## RbCeCo2Cl8 in R-3
r2SCAN+U+rVV10 results
EFG tensor eigenvalue V_zz for Rb: 0.94 ×10²¹ V/m²
quadrupole asymmetry parameter for rubidium: 0.00
Rb NQCC (absolute value): 3.02 MHz
Rb NQR frequency ν_NQR (highest line): 1.51 MHz
EFG tensor eigenvalue V_zz for Co: 0.70 ×10²¹ V/m²
quadrupole asymmetry parameter for cobalt: 0.00

## Re(0001) deposited on LiNbO3(11−20)
r2SCAN+rVV10 with HSE06 band edges results
n-SBH: 1.24 eV

## Zn3(PO4)2·H2O in P21/c
DFT (r2SCAN) results
energy above the hull (EAH): 0.0 meV per atom
cohesive energy: 4.53 eV per atom
ρ_calc: 3.81 g/cc

## HfS2 in P-3m1, neutral sulfur-site vacancy (VS), S-rich regime
DFT (r2SCAN) results
defect formation enthalpy ΔH_f: 4.02 eV

## Li2Ba7Sn2P12O40 in P-1
DFT (PBEsol) results
Debye temperature Θ_D from the average sound velocity: 288.0 K

## SrGa2Te2Se2 in Cccm
r2SCAN+rVV10 results
remark: without LO-TO splitting
maximum zone-center phonon frequency (no LO-TO splitting): 268 cm⁻¹

## Ca4PdAu2 in R-3m
DFT (r2SCAN) results
Ca 3d contribution to N(E_F) in states per eV per Ca atom: 0.63
Pd 4d contribution to N(E_F) in states per eV per Pd atom: 0.056
Au 5d contribution to N(E_F) in states per eV per Au atom: 0.034

## Sc2Pd5Al in Pbam
DFT (r2SCAN) results
ρλ product along the least favorable axis: 21.3 ×10⁻¹⁶ Ω m²

## Y2NiPt3Si4 in P-4m2
DFT (r2SCAN) results
calculated energy gap: 0.00 eV

## Cs2CeU2Se6 in C2/m
hybrid DFT (HSE06) results
calculated energy gap: 0.58 eV

## Mg2PdPt in Fm-3m
DFT (r2SCAN) results
Mg–Pd nearest-neighbor distance: 2.72 angstrom
Mg–Pt nearest-neighbor distance: 2.72 angstrom

## Na4Np3PuS8 in R-3m
DFT (r2SCAN) results
magnetic moment at the Np site: 3.65 Bohr magnetons
magnetic moment at the Pu site: 4.80 Bohr magnetons

## zinc-blende GaSb, diffusion of interstitial tungsten, charge state 0
hybrid DFT (HSE06) results
remark: At the highest saddle the closed shell isn't the lowest electronic state; If the spin changes on the way, to 2 unpaired electrons, the barrier in r2SCAN in the smaller cell could be as low as 1.24 eV; In r2SCAN, in the smaller cell, this record's own spin lies at only 1.50 eV at the highest saddle of the path with 2 unpaired electrons; If the spin changes on the way, to 4 unpaired electrons, the barrier in HSE06 could be as low as 1.10 eV
barrier to long-range migration in 3D: 1.92 eV

## MgVPd14 in P4/mmm
DFT (r2SCAN) results
number of 3d electrons per vanadium atom in filled states: 3.6
occupied V 3d band center relative to the Fermi level: -2.05 eV
number of 4d electrons per palladium atom in filled states: 9.3
occupied Pd 4d band center relative to the Fermi level: -2.65 eV

## CaRhTeO6 in P-31c
DFT (r2SCAN) results
elastic constant C11: 254 GPa
elastic constant C12: 118 GPa
elastic constant C13: 64.7 GPa
elastic constant C33: 115 GPa
elastic constant C44: 48.4 GPa
elastic constant C15: 10.9 GPa

## Zr3ZnS in Cmcm
DFT (r2SCAN) results
small-sphere absorption in water over the 400–700 nm range: 16 μm²/μm³
small-sphere absorption in water over the 700–1350 nm range: 5.8 μm²/μm³

## Ba3In2Sn2 in C2/m
DFT (r2SCAN) results
enthalpy of formation: -0.69 eV per atom

## BaSrVF6 in P-31c
hybrid DFT (HSE06) results
calculated E_g (direct): 3.05 eV

## Ca4CdSnPb in R-3m, 2:2 superlattice
OFR2 results
calculated energy gap: 0.00 eV

## monazite LaPO4, absolute temperature 300 K
DFT (r2SCAN) results
phonon thermal conductivity along the a axis: 4.3 W/m-K
lattice thermal conductivity along [010]: 3.2 W/m-K
c-axis lattice thermal conductivity: 3.7 W/m-K
measured: thermal conductivity 3.61 W/(m K) (polycrystal, 298 K, from thermal diffusivity)

## AgNiO(AsO4) in P-1
r2SCAN+U results
As–O nearest-neighbor distance: 1.67 angstrom
Ni–O nearest-neighbor distance: 1.89 angstrom
Ag–O nearest-neighbor distance: 2.09 angstrom

## MgPt4Ga3 in R-3m, at 8 GPa
DFT (PBEsol) results
unit cell dimension a: 4.311 angstrom
lattice constant c: 21.34 angstrom
ρ_calc: 14.71 g/cc
mean nearest-neighbour distance: 2.548 angstrom
mean first-shell distance at the Pt site: 2.743 angstrom

## SrP3 in C2/m
r2SCAN+rVV10 results
ρ_calc: 3.40 g/cc
ΔE vs. competing phases: -43 meV per atom
cohesive energy: 3.95 eV per atom

## Ag2AuSn4 in C2/m
hybrid DFT (HSE06) results
calculated energy gap: 0.00 eV